- CoTeMoO6, neutral oxygen-site vacancy (V_O) (1-fold site) in a sheet, simulation box of 36 atoms: r2SCAN+rVV10 (remark: not the ground state) calculated largest gap near E_F 1.057 eV, calculated energy of the lowest unoccupied state relative to the highest occupied state 1.057 eV
- tetragonal Ga2MnSe4 (No. 82), germanium dopant on a gallium site (Ge_Ga) (site 2 of 2), doped with 10% germanium: HSE06 calculated largest gap near E_F 1.054 eV, calculated energy of the lowest unoccupied state relative to the highest occupied state 0.933 eV, M_tot per cell 24 μB, max. atomic spin moment m_s 4.472 μB; vs expt.: undoped Ga2MnSe4 (defective chalcopyrite, I-4): band gap 2.67 eV (single crystal, 0 K, temperature-dependent optical absorption)
- Sn2Ti2ZrS10, free-standing 2D crystal: LDA calculated largest gap near E_F 0.486 eV, calculated energy of the lowest unoccupied state relative to the highest occupied state 0.486 eV
- CdHgZnTe3 (P3m1): HSE06 calculated largest gap near E_F 0.917 eV, calculated energy of the lowest unoccupied state relative to the highest occupied state 0.917 eV